Calculated properties

SrCd2As2 (space group P-3m1)
functional: GGA-PBEsol
lowest optical phonon frequency at Γ (imaginary shown as negative): 61.62 cm-1
mean linear expansion coefficient α at 300 K: 14.65 ppm/°C
in-plane (⊥ c) coefficient of linear thermal expansion at 300 K: 12.10 ppm/°C
c-axis coefficient of thermal expansion (CTE) at 300 K: 19.74 ppm/°C
thermodynamic Grüneisen parameter γ$_{th}$ at 300 K: 1.458
molar heat capacity at constant pressure and 300 K: 123.25 J/(mol K)

tetragonal HfZrN$_2$ (space group No. 123)
functional: PET-OMAD-S (machine-learned potential)
mean linear expansion coefficient α at 300 K: 6.296 ppm/°C
thermodynamic Grüneisen parameter γ$_{th}$ at 300 K: 1.715
molar heat capacity at constant pressure and 300 K: 79.04 J/(mol K)
entropy at 298.15 K: 82.88 J/(mol K)

tetragonal Co$_2$HfSi$_2$ (space group No. 139)
functional: GGA-PBEsol
lowest optical phonon frequency at Γ (imaginary shown as negative): 142.8 cm-1
mean linear expansion coefficient α at 300 K: 7.600 ppm/°C
thermodynamic Grüneisen parameter γ$_{th}$ at 300 K: 1.710
molar heat capacity at constant pressure and 300 K: 108.85 J/(mol K)
entropy at 298.15 K: 122.00 J/(mol K)

BaB6 (space group Pm-3m)
functional: GGA-PBEsol
lowest optical phonon frequency at Γ (imaginary shown as negative): 188.7 cm-1
mean linear expansion coefficient α at 300 K: 4.537 ppm/°C
thermodynamic Grüneisen parameter γ$_{th}$ at 300 K: 0.997
molar heat capacity at constant pressure and 300 K: 96.46 J/(mol K)
entropy at 298.15 K: 80.01 J/(mol K)
lab value: linear thermal expansion coefficient = 6.8 10⁻⁶/K (293 to 1073 K), standard entropy = 24.52 cal/(mol K) (298 K)

monoclinic RbNaSiO$_3$ (space group No. 7)
functional: a learned potential, harmonic, at constant volume, on a structure that the potential relaxed and DFT didn't
harmonic phonon heat capacity at 298 K calculated with a machine-learned potential: 111.0 J/(mol K)

spinel LiNi$_2$O$_4$, double counting: following, kelvin: 600
functional: PBEsol+DMFT at 600 K
magnetic-ion contribution to the states at the poorer edge of the DMFT gap (0 if there is no gap or a wide band sets it): 0.0 %
electronic heat capacity coefficient by DMFT: 35.0 mJ/(mol K²)

rock-salt ZnO
functional: LDA
mean linear expansion coefficient α at 300 K: 12.51 ppm/°C
thermodynamic Grüneisen parameter γ$_{th}$ at 300 K: 2.082
molar heat capacity at constant pressure and 300 K: 43.58 J/(mol K)
entropy at 298.15 K: 46.42 J/(mol K)
lab value: ZnO (Fm-3m): linear thermal expansion coefficient = 15.9 10⁻⁶/K (nanostructure, 298 K, X-ray powder diffraction); ZnO (P63mc): Grüneisen parameter = 0.66 (298 K), standard entropy = 43.64 J/(mol K) (single crystal, 298.15 K, calorimetry); ZnO (zincite, P63mc): heat capacity = 40.25 J/(mol K) (298 K)

In3P2As (space group P3m1)
functional: GGA-PBEsol
entropy at 298.15 K: 208.08 J/(mol K)

tetragonal LaMg$_2$Si$_2$ (space group No. 139), element: La
functional: PBEsol, harmonic
edge ratio ν$_{high}$/ν$_{low}$ of the lowest-frequency vibrational band gap calculated with PBEsol (1 if no gap opens): 1.18
ZPE (PBEsol): 38.4 meV per atom
S$_{vib}$ (298 K, PBEsol): 143.5 J/(mol K)
average La vibrational frequency (PBEsol): 99 cm-1
PBEsol average force constant of lanthanum: 86 N/m
La RMS thermal displacement per Cartesian direction at 0 K from PBEsol: 0.0362 angstrom

L12 Pd$_3$Pt
functional: GGA-PBEsol
mean linear expansion coefficient α at 300 K: 9.582 ppm/°C
thermodynamic Grüneisen parameter γ$_{th}$ at 300 K: 2.293
molar heat capacity at constant pressure and 300 K: 102.24 J/(mol K)
entropy at 298.15 K: 146.92 J/(mol K)

Ir2ZnAl (space group P4/mmm)
functional: PBEsol, harmonic
S$_{vib}$ (298 K, PBEsol): 122.4 J/(mol K)
lowest cell-doubling zone-boundary phonon frequency from PBEsol (imaginary frequencies given as negative): 75 cm-1
highest Γ-point phonon frequency without LO-TO splitting (PBEsol): 369 cm-1
average phonon wavenumber in GGA-PBEsol: 195 cm-1
ZPE (PBEsol): 36.3 meV per atom
edge ratio ν$_{high}$/ν$_{low}$ of the lowest-frequency vibrational band gap calculated with PBEsol (1 if no gap opens): 1.15

cubic SrRuO3 (space group Pm-3m), j: 0.3, double counting: following, kelvin: 600
functional: PBEsol+DMFT at 600 K with J = 0.3 eV, paramagnetic
DMFT bandgap E$_g$ in the PM phase: 0.0 eV
correlation-induced mass enhancement calculated with DMFT: 1.6
coefficient of the T-linear electronic heat capacity per formula unit in DMFT: 26.7 mJ/(mol K²)
maximum persistent local moment μ$_{loc}$ (one Cartesian component, paramagnetic DMFT): 0.6 Bohr magnetons
largest unscreened (instantaneous) local moment along one axis within DMFT: 1.58 Bohr magnetons
lab value: SrRuO3 (Pnma): Sommerfeld coefficient = 33 mJ/(mol K²); SrRuO3 (phase not stated): band gap = 0 eV (metallic, no gap)

tetragonal PdO (space group No. 131), pressurized to 15 GPa
functional: PET-OMAD-S (machine-learned potential)
entropy at 298.15 K: 38.32 J/(mol K)
lab value: PdO (P42/mmc) at ambient pressure: standard entropy = 39.3 J/(mol K) (298 K)

CuAu-ordered Ga$_2$AsSb (space group No. 115)
functional: PET-OMAD-S (machine-learned potential)
lowest optical phonon frequency at Γ (imaginary shown as negative): 66.20 cm-1
mean linear expansion coefficient α at 300 K: 8.289 ppm/°C
in-plane (⊥ c) coefficient of linear thermal expansion at 300 K: 7.212 ppm/°C
c-axis coefficient of thermal expansion (CTE) at 300 K: 10.44 ppm/°C
thermodynamic Grüneisen parameter γ$_{th}$ at 300 K: 0.869
molar heat capacity at constant pressure and 300 K: 95.04 J/(mol K)

cubic MnGa$_4$ (space group No. 229), double counting: fixed, kelvin: 600
functional: PBEsol+DMFT at 600 K with a fixed double counting, paramagnetic
DMFT bandgap E$_g$ in the PM phase: 0.0 eV
correlation-induced mass enhancement calculated with DMFT: 1.7
coefficient of the T-linear electronic heat capacity per formula unit in DMFT: 19.5 mJ/(mol K²)
maximum persistent local moment μ$_{loc}$ (one Cartesian component, paramagnetic DMFT): 0.7 Bohr magnetons
largest unscreened (instantaneous) local moment along one axis within DMFT: 2.02 Bohr magnetons
lab value: MnGa4 (Im-3m): band gap = 0 eV (a metal, no gap), Sommerfeld coefficient = 9.15 mJ/(mol K²) (at low temperatures, by relaxation calorimetry, on several crystals glued together)

cubic Li$_2$AgAl (space group No. 216)
functional: PET-OMAD-S (machine-learned potential)
lowest optical phonon frequency at Γ (imaginary shown as negative): 180.1 cm-1
mean linear expansion coefficient α at 300 K: 22.27 ppm/°C
thermodynamic Grüneisen parameter γ$_{th}$ at 300 K: 1.455
molar heat capacity at constant pressure and 300 K: 90.44 J/(mol K)
entropy at 298.15 K: 108.60 J/(mol K)

Ni3PbBiS2 (space group R-3m)
functional: PBEsol, harmonic, at constant volume
PBEsol harmonic phonon heat capacity C$_V$ at 298 K: 162.4 J/(mol K)

CsTaCl6 (space group P63mc)
functional: a learned potential, harmonic, on a structure that the potential relaxed and DFT didn't
MLIP ratio of the top to the bottom of the first phonon gap (1 if gapless): 1.56
ZPE (MLIP): 29.4 meV per atom
vibrational entropy at 298 K from a machine-learning potential: 323.2 J/(mol K)

bcc Cr, pressurized to 2 GPa
functional: GGA-PBEsol
mean linear expansion coefficient α at 300 K: 6.071 ppm/°C
thermodynamic Grüneisen parameter γ$_{th}$ at 300 K: 1.595
molar heat capacity at constant pressure and 300 K: 22.46 J/(mol K)
entropy at 298.15 K: 21.84 J/(mol K)
lab value: Cr (bcc, Im-3m) at ambient pressure: linear thermal expansion coefficient = 6.2 10⁻⁶/K (293 K), Grüneisen parameter = 1.5, heat capacity = 23.3 J/(mol K) (293 K), standard entropy = 23.8 J/(mol K) (298 K)

tetragonal Ba$_3$CaNd$_8$Pd$_4$O$_{20}$ (space group No. 79), element: Ca
functional: a learned potential, harmonic, on a structure that the potential relaxed and DFT didn't
MLIP ratio of the top to the bottom of the first phonon gap (1 if gapless): 1.28
ZPE (MLIP): 51.3 meV per atom
vibrational entropy at 298 K from a machine-learning potential: 922 J/(mol K)
Ca-projected average phonon frequency ⟨ω⟩ (ML potential): 150 cm-1
√⟨u²⟩ per Cartesian direction for Ca at T = 298 K (machine-learned force field): 0.115 angstrom

marcasite-type RuP$_2$
functional: GGA-PBEsol
lowest optical phonon frequency at Γ (imaginary shown as negative): 191.3 cm-1
mean linear expansion coefficient α at 300 K: 4.787 ppm/°C
thermodynamic Grüneisen parameter γ$_{th}$ at 300 K: 1.229
molar heat capacity at constant pressure and 300 K: 62.13 J/(mol K)
entropy at 298.15 K: 57.42 J/(mol K)

orthorhombic Hf$_2$Zr$_3$Si$_5$ (space group No. 63)
functional: PBEsol, quasi-harmonic to first order, at constant pressure, with the electrons' part, if any
C$_p$ at 300 K (PBEsol): 223 J/(mol K)

hexagonal TaH$_2$ (space group No. 186)
functional: PBEsol, quasi-harmonic to first order, at constant pressure
C$_p$ at 300 K (PBEsol): 31.8 J/(mol K)

Ba (space group Im-3m)
functional: GGA-PBEsol
remark: doubtful
thermodynamic Grüneisen parameter γ$_{th}$ at 300 K: 0.699
molar heat capacity at constant pressure and 300 K: 26.01 J/(mol K)
entropy at 298.15 K: 62.58 J/(mol K)
lab value: Grüneisen parameter = 0.9 (bcc), heat capacity = 28.1 J/(mol K) (298.15 K, evaluated compilation), standard entropy = 62.8 J/(mol K) (bcc, 298 K)